First-principles data

crystal  symmetry  system  theory  remark  result  experimental value
cubic Nb$_3$Rh  #223  -  vdW-DF-cx  -  V/N 17 Å3/atom  volume = 16.73 Å³/atom (diffraction)
orthorhombic K$_3$P$_{11}$  #60  -  r²SCAN+rVV10 shifted to the HSE06 gap  -  n(0) 2.42; high-frequency dielectric constant 5.86; n at 589 nm 2.60; zero-frequency electronic birefringence Δn(0) 0.163; birefringence at 589 nm 0.204; photon energy hν at the 1 per micron onset of direct absorption 2.80 eV  -
monoclinic AuLiPbS$_2$  #13  -  r2SCAN meta-GGA  -  electron effective mass along b 0.29 m0; m$_e$* at 2° from the ab-plane normal 0.30 m0; m$_e$* at 2° from a 0.44 m0  -
cubic CaF$_6$Rb$_2$Zn  #225  -  r2SCAN meta-GGA  -  ΔE$_f$ -3.3 eV/atom  -
trigonal S$_4$SeSn$_4$Te$_3$  #156  +2% biaxial strain in the (0001) plane  HSE06+D3(BJ)  -  density of states N(E) averaged over approximately E$_F$ ± 0.4 eV 0.128 states/eV per atom  -
monoclinic AsCK$_2$O$_7$P  #11  -  r2SCAN meta-GGA  -  ΔE$_f$ -1.9 eV/atom  -
tetragonal S$_2$SnSr  #123  -  r²SCAN+rVV10  -  elastic stiffness constant C$_{11}$ 102 GPa; elastic stiffness constant C$_{12}$ 52.9 GPa; elastic stiffness constant C$_{13}$ 18.1 GPa; elastic stiffness constant C$_{33}$ 138 GPa; elastic stiffness constant C$_{44}$ 17.0 GPa; elastic stiffness constant C$_{66}$ 60.0 GPa  -
tetragonal CoHfSi$_2$Zr  #119  (100) facet, 7.6 Å film  PET-OMat-S (machine-learned potential)  -  E$_{surf}$ 1.7 J/m²  -
rhombohedral S$_4$Sc$_3$  #166  -  r²SCAN+rVV10  -  ΔE$_f$ -2.1 eV/atom  -
rhombohedral MnTi$_2$V$_3$  #166  -  r2SCAN meta-GGA  -  plasma energy ħω_p 3.48 eV; square root of the mean-square Fermi velocity 2.38 ×10⁵ m/s; ρ$_0$ × λ 10.5 ×10⁻¹⁶ Ω m²; minimum plasma frequency 3.18 eV; largest principal plasma frequency 3.62 eV; ρλ product along the best axis 9.93 ×10⁻¹⁶ Ω m²  -
trigonal CoFeNi$_2$  #164  -  optB88-vdW  -  computed bandgap energy 0.0 eV  -
cubic K$_4$Np$_3$O$_{12}$Sc  #229  -  r2SCAN meta-GGA  -  conduction-band density-of-states effective mass 4.5 m0; conduction-band effective DOS at 300 K 2.4e+20 cm^-3; energy distance to the next-lowest conduction band with the same spin orientation 0.00 eV; effective mass (holes) 6.7 m0; hole density-of-states effective mass 5.1 m0; effective valence band density of states (300 K) 2.9e+20 cm^-3  -
monoclinic Cu$_2$La$_3$Ni$_4$  #12  -  r2SCAN meta-GGA  -  5d-projected local density of states at the Fermi level per eV per lanthanum atom 0.94; 4f-projected local density of states at the Fermi level per eV per lanthanum atom 0.077; 3d-projected local density of states at the Fermi level per eV per nickel atom 0.50; 3d-projected local density of states at the Fermi level per eV per copper atom 0.15  -
Sc5HfC4  C2/m  -  r2SCAN meta-GGA  -  total spin magnetic moment with spin-orbit coupling 1.09 μB per formula unit  -
Ba2Mg16In  R3m  -  r2SCAN meta-GGA  -  elastic stiffness constant C$_{11}$ 66.9 GPa; elastic stiffness constant C$_{12}$ 18.6 GPa; elastic stiffness constant C$_{13}$ 12.7 GPa; elastic stiffness constant C$_{33}$ 77.4 GPa; elastic stiffness constant C$_{44}$ 23.4 GPa; elastic stiffness constant C$_{14}$ -0.8 GPa  -
monoclinic BaF$_2$MoO$_5$Te  #14  -  r2SCAN meta-GGA  -  computed smallest same-k valence-to-conduction gap with SOC 3.02 eV  -
In9B  P-3m1  -  r2SCAN meta-GGA  -  computed bandgap energy 0.0 eV  -
TiNbO4(OH)  No. 62  -  r²SCAN+rVV10  -  hole density-of-states effective mass 11 m0; effective valence band density of states (300 K) 8.9e+20 cm^-3; energy separation between the two highest valence bands 0.00 eV  -
rhombohedral Li$_3$S$_3$SbTe  #160  -  DFT-LDA  -  computed smallest valence-to-conduction band gap at the same k-point 1.136 eV  -
orthorhombic Al$_3$Cu  #59  -  vdW-DF-C09  -  density of states N(E) averaged over approximately E$_F$ ± 0.2 eV 0.299 states/eV per atom  -
rhombohedral N$_2$V$_3$  #167  -  r²SCAN+rVV10  -  V/N 10 Å3/atom  -
CaZrO$_3$(001) with a Cr(110) overlayer  -  -  r²SCAN+rVV10  -  interfacial distance 1.45 Å  -
orthorhombic CuGe$_3$La$_2$  #69  -  r2SCAN meta-GGA  -  unscreened free-carrier plasma energy ħω_p 2.60 eV; lowest principal unscreened plasma frequency 2.38 eV; ħω of the lowest plasmon 13.66 eV; plasmonic FOM (−Re ε/Im ε) at 633 nm 0.01; opaque-surface solar absorptance α$_{sol}$ 49 %; luminous transmittance of a 10 nm thick film 29 %  -
orthorhombic Mg$_3$O$_4$Zn  #65  Zn self-interstitial (Zn$_{\mathrm{i}}$)  HSE06 hybrid DFT  further charges may be stable  transition level ε(2+/+) measured from the VBM 4.33 eV; transition level ε(2+/+) measured down from the CBM 0.95 eV  -
Cd3Zn4Se7  R3m  -2% biaxial strain in the (0001) plane  HSE06 hybrid DFT  -  computed bandgap energy 1.7 eV  -
tetragonal CNi$_2$Rh$_4$Sc$_2$  #139  -  r2SCAN meta-GGA  -  interband ε$_2$ averaged over 800–2500 nm 27  -
TiNbPtAl  Pmmm  -  r2SCAN meta-GGA  -  principal component of the electric field gradient at the titanium site 1.80 ×10²¹ V/m²; asymmetry parameter of the electric field gradient at Ti 0.25; unsigned quadrupole coupling constant (QCC) of Ti 10.8 MHz; highest NQR transition frequency for Ti 2.29 MHz; principal component of the electric field gradient at the niobium site -1.98 ×10²¹ V/m²; asymmetry parameter of the electric field gradient at Nb 0.82  -
tetragonal Hf$_4$Rh$_5$Sc  #123  -  r2SCAN meta-GGA  -  reflectivity for light of wavelength 450 nm 30 %; reflectivity for light of wavelength 550 nm 31 %; reflectivity for light of wavelength 633 nm 52 %; reflectivity for light of wavelength 650 nm 55 %  -
FeSb2F12  P-1  -  r²SCAN+U+rVV10  -  elastic stiffness constant C$_{11}$ 41.2 GPa; elastic stiffness constant C$_{12}$ 18.1 GPa; elastic stiffness constant C$_{13}$ 16.2 GPa; elastic stiffness constant C$_{22}$ 58.8 GPa; elastic stiffness constant C$_{23}$ 17.9 GPa; elastic stiffness constant C$_{33}$ 42.3 GPa  -
Sc3SiTe2  C2/m  (131) surface  r²SCAN+rVV10  -  E$_{surf}$ 0.7 J/m²  -
orthorhombic Ge$_2$Ir$_2$Y$_3$  #57  -  r2SCAN meta-GGA  -  μ_0M_s 0.051 T; spin polarisation at the Fermi level 12 %  -
X2-lutetium monosilicate  -  -  r2SCAN meta-GGA  -  Frohlich constant for electrons 2.14; conduction-band polaron binding energy 140 meV; polaron effective mass m*$_p$ (electron) 0.72 m0; average ħω_LO 64 meV  -